{"formula": "Al₃Cu₄Ir₃(1 0 0) surface", "sg": "P2/m, monoclinic", "case": "5.6 Å film", "xc": "r2SCAN+SOC", "remark": "doubtful: it includes the strain energy of another functional's geometry", "surface energy [J/m2]": 2.0}
{"formula": "KLiPO₃F·H₂O", "sg": "P2₁/c, monoclinic", "case": "electrons as charge carriers", "xc": "r2SCAN + spin-orbit coupling", "Seebeck coefficient at 300 K (doping 1e+18 per cm³) [μV/K]": -415, "Seebeck coefficient at 300 K (doping 1e+19 per cm³) [μV/K]": -223, "Seebeck coefficient at 300 K (doping 1e+20 per cm³) [μV/K]": -75}
{"formula": "defect chalcopyrite Al₂CdS₄", "sg": "I-4, tetragonal", "xc": "LDA", "mean electron effective mass [m_e]": 0.27}
{"formula": "NbMo3Se2Te6", "sg": "P3m1", "xc": "TPSS", "remark": "doubtful: a missing or small moment may come from starting with too little spin, or none", "net magnetic moment [μB/atom]": 0.0}
{"formula": "Bi₂Ac₄N₂S", "sg": "C2/m, monoclinic", "xc": "r2SCAN+rVV10", "states at Fermi level with spin-orbit coupling [per eV per atom]": 0.18}
{"formula": "stannite ZnCu₂GeTe₄", "xc": "r2SCAN+rVV10", "shear modulus [GPa]": 26.4, "Young's modulus [GPa]": 68.6}
{"formula": "Zn₂Ca₂P₃", "sg": "C2/m, monoclinic", "xc": "r2SCAN shifted to the HSE06 gap", "refractive index at long wavelengths": 3.11, "electronic permittivity": 9.64, "refractive index at 589 nm": 3.61, "birefringence at long wavelengths": 0.145, "birefringence at 589 nm": 0.623, "onset of direct absorption at 1 per μm [eV]": 1.69}
{"formula": "Ba2LuO5", "sg": "P-1", "xc": "r2SCAN", "volume [Å³/atom]": 17}
{"formula": "Ni₄DyAs₂", "sg": "P4₂/mnm, tetragonal", "xc": "r2SCAN", "unscreened plasma energy of free electrons [eV]": 2.94, "least unscreened plasma energy over polarisations [eV]": 2.56, "lowest plasmon [eV]": 18.79, "plasmonic quality −ε1/ε2 at 633 nm": 0.16, "sunlight absorbed by an opaque piece [%]": 44, "daylight through a 10 nm film [%]": 34}
{"formula": "AgMgPO4", "sg": "I-4", "xc": "r2SCAN", "elastic constant (C11) [GPa]": 103, "elastic constant (C12) [GPa]": 54.7, "elastic constant (C13) [GPa]": 66.1, "elastic constant (C33) [GPa]": 89.4, "elastic constant (C44) [GPa]": 20.9, "elastic constant (C66) [GPa]": 21.1}
{"formula": "FeSi-type MnSi(1 1 0) surface", "case": "outermost layer Si, subsurface MnSi", "xc": "r2SCAN", "moment within spheres of topmost atoms (Mn) [μB]": 2.73}
{"formula": "CdSO4", "sg": "Cmcm", "xc": "r2SCAN", "mean phonon frequency (Cd) [cm-1]": 118, "mean phonon frequency (S) [cm-1]": 681, "mean phonon frequency (O) [cm-1]": 504}
{"formula": "TaTi₂P₂", "sg": "P4/mbm, tetragonal", "xc": "r2SCAN", "mean Bader basin volume (Ti) [Å³]": 9.8, "mean Bader basin volume (Ta) [Å³]": 17.3, "mean Bader basin volume (P) [Å³]": 18.1}
{"formula": "AlSb₀.₇₅As₀.₂₅/AlSb₀.₃₁₂₅As₀.₆₈₇₅ heterostructure on InAs₀.₃₁₂₅P₀.₆₈₇₅(001)", "xc": "HSE06 + spin-orbit coupling", "electron barrier from the first layer into the second [eV]": -0.200, "hole barrier from the first layer into the second [eV]": 0.283, "computed first layer's gap [eV]": 1.368, "computed second layer's gap [eV]": 1.450}
{"formula": "BeO", "sg": "P42/mnm", "xc": "r2SCAN", "volume [Å³/atom]": 7, "measured": "volume 6.97 Å³/atom (diffraction)"}
{"formula": "CeTl₂As₂O₆", "sg": "C2/m, monoclinic", "xc": "r2SCAN+rVV10 shifted to the HSE06 gap", "computed onset above band gap [eV]": 0.29, "onset of direct absorption at 10 per μm [eV]": 3.09, "direct absorption at 589 nm [per μm]": 0.15, "efficiency of an ideal solar cell 0.5 μm thick by direct absorption [%]": 15.6}
{"formula": "LaRhGa2", "sg": "P21/m", "xc": "r2SCAN", "width of hyperbolic range [eV]": 0.00, "mean interband ε2 from 800 to 2500 nm": 31}
{"formula": "ZnK₄P₂", "sg": "R-3m, rhombohedral", "case": "positive charge carriers (holes)", "xc": "HSE06 + spin-orbit coupling", "Seebeck coefficient at 300 K (doping 1e+18 per cm³) [μV/K]": 759, "Seebeck coefficient at 300 K (doping 1e+19 per cm³) [μV/K]": 561, "Seebeck coefficient at 300 K (doping 1e+20 per cm³) [μV/K]": 363, "Seebeck coefficient at 300 K (doping 1e+21 per cm³) [μV/K]": 166}
{"formula": "wurtzite ZnO", "xc": "LAK", "formation energy [eV/atom]": -1.8, "measured": "formation enthalpy -348 kJ/mol (zincite, 298 K)"}
{"formula": "IrCo₂V₃", "sg": "C2/m, monoclinic", "xc": "PBEsol", "bulk modulus [GPa]": 264}
{"formula": "W₂TiTa", "sg": "Pmma, orthorhombic", "case": "2 + 2 superlattice", "xc": "PBEsol", "reflectance at 589 nm [%]": 50.01, "refractive index at 589 nm": 2.902, "extinction coefficient at 589 nm": 2.828, "refractive index at 193 nm": 1.115, "extinction coefficient at 193 nm": 3.028}
{"formula": "TmBi2O4Br", "sg": "P4/mmm", "xc": "r2SCAN + spin-orbit coupling", "undoped conductivity over relaxation time (a, 900 K) [×10¹⁸ per Ω m s]": 0.00025, "undoped conductivity over relaxation time (c, 900 K) [×10¹⁸ per Ω m s]": 0.00016}
{"formula": "YAsTe", "sg": "Pnma", "xc": "HSE06", "computed least direct gap [eV]": 0.60, "computed band gap with spin-orbit coupling [eV]": 0.53, "computed least direct gap with spin-orbit coupling [eV]": 0.56}
{"formula": "Cu₂RbH₃", "sg": "Cmcm, orthorhombic", "xc": "HSE06", "computed band gap [eV]": 2.7}
{"formula": "B3 MgSe", "case": "-1.5% biaxial strain in the (001) plane", "xc": "r2SCAN+D3(BJ)", "lowest optical phonon at the zone centre (negative if imaginary) [cm⁻¹]": 280.8, "mean electronic relative permittivity": 4.252, "long-wavelength refractive index (mean over directions)": 2.062, "birefringence (extraordinary less ordinary index)": 0.007, "measured": "unstrained MgSe (phase not stated): refractive index 2.42 (at 589 nm); unstrained MgSe (rock-salt, Fm-3m): electronic permittivity 5.95"}
{"formula": "orthorhombic Ca₃GeO(110) with a hexagonal C(0001) overlayer", "xc": "r2SCAN+rVV10", "remark": "this method failed a lab check: work of separation", "work of separation [J/m²]": 0.53}
{"formula": "Hf₃GaN₂", "sg": "P6₃/mmc, hexagonal", "xc": "r2SCAN+rVV10", "net magnetic moment [μB/atom]": 0.0}
{"formula": "CaSi₂S₅", "sg": "I-42d, tetragonal", "xc": "r2SCAN", "net magnetic moment [μB/atom]": 0.0}
{"formula": "Zn₂Sc₆CO", "sg": "Fm-3m, cubic", "xc": "r2SCAN", "electrons per atom (filled shells, Sc 3d)": 1.9, "band centre from the Fermi level (filled shells, Sc 3d) [eV]": -1.47, "electrons per atom (filled shells, Zn 3d)": 9.9, "band centre from the Fermi level (filled shells, Zn 3d) [eV]": -6.33, "electrons per atom (filled shells, C 2p)": 3.5, "band centre from the Fermi level (filled shells, C 2p) [eV]": -2.76}
{"formula": "BaPt", "sg": "P63/mmc", "case": "Al substituting for Pt, 12.5% Al", "xc": "HSE06", "computed gap between filled and empty levels [eV]": 0.000}
{"formula": "InPt₄Ce", "sg": "F-43m, cubic", "case": "+2% biaxial strain in the (001) plane, other dimensions held", "xc": "PBEsol", "remark": "doubtful: the average over energy may be far from the value at the Fermi level itself, and can even change the other way", "density of states within about 0.2 eV of the Fermi level [states/eV per atom]": 0.886}
{"formula": "C₈H₂₀N₁₄Ni", "sg": "P-1, triclinic", "xc": "r2SCAN+rVV10", "electron mass (at 13° from a) [m_e]": 1.9, "electron mass (at 18° from the normal to the ab plane) [m_e]": 7.7, "electron mass (at 17° from the normal to the ac plane) [m_e]": 11}